Computed values

| crystal | symmetry | system | method | remark | static permittivity | lab value |
|---|---|---|---|---|---|---|
| Zn2Sb2O7 | C2/c | - | r2SCAN | - | 9.9 | - |
| tetragonal Zn₂GeSiN₄ | I4̄ | - | PBEsol | - | 10.1 | - |
| ZnCr2Se4 | Fd-3m | - | r2SCAN and HSE06 | - | 11.2 | - |
| monoclinic Na₂LaScSeS₃ | Pm | +2% biaxial strain in the (010) plane | PBEsol | - | 19.9 | - |
| tetragonal NaHS | I4/m | - | r2SCAN | - | 9.2 | - |
| monoclinic LaGaOSeS | P2₁/m | - | r2SCAN+D3(BJ)-ATM | - | 21.2 | - |
| orthorhombic NaCdAsO₄ | Pnma | - | r2SCAN | - | 7.0 | - |
| Ba2Ga6O11 | Pnnm | - | r2SCAN | - | 12.4 | - |
| KLiCu2Br4 | I222 | - | PBEsol | - | 8.3 | - |
| BeCdSe2 | C2 | - | r2SCAN | - | 9.5 | - |
| tetragonal spinel LiZnNbO4 | P4322 | - | r2SCAN+D4 | - | 16.0 | static permittivity 14.6 (powder, microwave resonance at 8.7 GHz) |
| orthorhombic SnBrF | Pna2₁ | - | r2SCAN | - | 22.8 | - |
| trigonal BaBiRuO₆ | P312 | - | r2SCAN and HSE06 | - | 15.1 | - |
| monoclinic CsRbOsO₂F₄ | Cm | +3% biaxial strain in the (001) plane, other dimensions held | PBEsol | doubtful | 13.4 | - |
| monoclinic SrCa₃Sn₂O₈ | Pm | - | r2SCAN+D3(BJ)-ATM | - | 11.4 | - |
| monoclinic Dy₂NiMnO₆ | P2₁/c | - | r2SCAN+U and HSE06 | - | 16.3 | - |
| trigonal KGeO₆I | P312 | - | r2SCAN+D3(BJ) | - | 6.8 | - |
| orthorhombic Rb₃Al₂(PO₄)₃ | Cmc2₁ | - | r2SCAN | - | 5.5 | - |
| ilmenite NiTiO₃ | R3̄ | - | revPBE+D3 | D3 may have made this false | 25.0 | static permittivity 18 (ceramic) |
| triclinic Y₄Sc₂WO₁₂ | P1 | - | PBEsol | - | 25.7 | - |
| monoclinic Ca₂FeN₂ | C2/m | - | r2SCAN and HSE06 | - | 15.4 | - |
| cubic BAs | F-43m | - | r2SCAN+D3(BJ)-ATM | - | 9.3 | - |
| BaSrZr2O6 | R3 | - | PBEsol | - | 15.0 | - |
| orthorhombic Mg₂TeO₅ | Cmcm | - | PBEsol | - | 10.0 | - |